Calculated properties

cubic InB₃N₄ [P4̄3m], +0.75% biaxial strain in the (001) plane by PBEsol+D3 => conduction-band effective mass 0.91 m_e
K15Pb2 [I4/mmm] by r2SCAN => density 1.47 g/cm³, energy relative to competing phases 26 meV per atom, cohesive energy (E_coh) 1.14 eV per atom, N(E_F) 0.71 per eV per atom
AuCd-type MoIr by PBEsol => resistivity ρ at 300 K 10 uOhm cm
spinel cadmium indium selenide by a calculation of effective masses (r2SCAN on HSE06's structure, without spin-orbit coupling) => smallest principal effective mass of holes 1.12 m_e, largest principal effective mass of holes 1.12 m_e, splitting between the top two valence bands at the VBM 0.41 eV, smallest splitting between the lowest and next conduction bands near the conduction band minimum 0.86 eV, closest approach in energy of the top valence band to the next lower band around the VBM 0.00 eV, average effective mass of the heavier carrier (r2SCAN) 1.12 m_e
tetragonal SrRu₂Ge₂ [I4/mmm], (001) surface by PBE => workfunction 2.0 eV
cubic Rb₄IF₃ [Pm3̄m] by LDA => conduction-band effective mass 0.45 m_e
SnSi3 [P-4m2], +0.75% biaxial strain in the (001) plane by HSE06 => calculated VBM–CBM gap 0.9 eV
rock-salt ZrN [Fm-3m], -2.25% biaxial strain in the (001) plane by r2SCAN => mean atomic volume 12 Å3/atom [lab value: unstrained ZrN (Fm-3m): volume = 11.99 Å³/atom (diffraction)]
monoclinic Cr₂PSe₃Cl₃ [Cc] by PBE => density 3.60 g/cm³, energy relative to competing phases 22 meV per atom, cohesive energy (E_coh) 3.34 eV per atom
arsenopyrite-type FeAsTe by r2SCAN => E_form 0.0 eV per atom
tetragonal TiZnAl₂ [P4/mmm] by r2SCAN with the coupling to phonons => electronic heat capacity coefficient γ_el (r2SCAN functional) 3.23 mJ/(mol K²)
trigonal Ga₃AlAs₄ [P3m1], at 3 GPa by GFN1-xTB (tight binding) => mean atomic volume 22 Å3/atom
tetragonal InGa₂P₂As [I4̄m2] by PET-OMAD-S (machine-learned potential) => incompressibility 68 GPa
cubic Cs₂GeH₆ [Fm3̄m] by LDA => stiffness matrix element C44 8.85 GPa, Poisson's ratio (Voigt–Reuss–Hill average) 0.331, polycrystalline longitudinal sound velocity 3.168 km s⁻¹, polycrystalline shear wave velocity 1.592 km s⁻¹, θ_D from elastic constants 214.3 K
orthorhombic K₂ZnO₂ [Ibam] by HSE06 => calculated minimum vertical gap between the valence and conduction bands 3.81 eV
tetragonal LiBePS₄ [I4̄] by PBEsol => hole effective mass (harmonic mean over directions) 1.136 m_e, modulus of rigidity (Hill average) 19.97 GPa, Hill-averaged Young's modulus 50.92 GPa, stiffness matrix element C11 64.57 GPa, stiffness matrix element C12 16.38 GPa
orthorhombic Ti₂Fe₂GeAs [Pmc2₁], transition: Néel by PBE force theorem, Monte Carlo => T_N (magnetic force theorem) 478 K
monoclinic Au₂IBr [C2/m] by r2SCAN+D4 => density 8.00 g/cm³, energy relative to competing phases 28 meV per atom
3R-copper indium oxide, temperature: 300 by r2SCAN => fractional four-phonon contribution to the inverse lifetime of heat-carrying phonons at 300 K from Boltzmann transport theory at the r2SCAN level 10 %, phonon MFP at 50% of cumulative κ_L at 300 K from the Boltzmann transport equation with r2SCAN 149.3 nm
tetragonal MnSnP₂ [I4̄2d] by r2SCAN => maximum local magnetic moment 3.97 μB, net magnetization 0.00 T, energy by which FM order is favored over the best competing order -151 meV per magnetic atom
trigonal phosphorus oxynitride [P3₂] by r2SCAN => magnetic moment per atom 0.0 Bohr magnetons per atom
alpha-cristobalite SiO2 [P41212] by rigid-ion Morse (force field) => incompressibility 17 GPa [lab value: bulk modulus = 11.5 GPa (single crystal, X-ray diffraction under pressure)]
hexagonal YPd₂Al₃ [P6/mmm] by isotropic Eliashberg theory in PBEsol => isotropic Eliashberg T_c 0.4 K
wurtzite cadmium(II) sulfide, (101̄0) surface, 14.3 Å film by HSE06 => calculated VBM–CBM gap 2.4 eV [lab value: bulk CdS (hexagonal, P63mc): band gap = 2.42 eV]
AlB2-type niobium diboride [P6/mmm], +2% biaxial strain in the (11-20) plane by r2SCAN (remark: without LO-TO splitting) => highest optical phonon frequency at Γ 800 cm^-1
rhombohedral RbInBr₂ [R3̄m] by r2SCAN+rVV10 => magnetic moment per atom 0.0 Bohr magnetons per atom
tetragonal KLiZnSe₂ [I4̄m2] by r2SCAN+rVV10 => density 3.95 g/cm³, energy relative to competing phases -32 meV per atom, cohesive energy (E_coh) 3.17 eV per atom
YScB4 [P6/mmm] by r2SCAN => mean atomic volume 11 Å3/atom
TiNi2Sn [Fm-3m] by PBEsol => minimum optical phonon frequency ω_min at the Γ point (imaginary modes negative) 116.8 cm^-1
orthorhombic YNiGa [Pnma] by r2SCAN, for the best-conducting or the mean polarisation => lowest plasmon excitation energy (polarization-averaged or polarized along the best-conducting direction) 14.06 eV
hexagonal CeCoSi [P6̄2m] by r2SCAN => mean atomic volume 17 Å3/atom
VPS3 [Cmc21] by r2SCAN => maximum local magnetic moment 2.25 μB, net magnetization 0.00 T, energy by which FM order is favored over the best competing order -265 meV per magnetic atom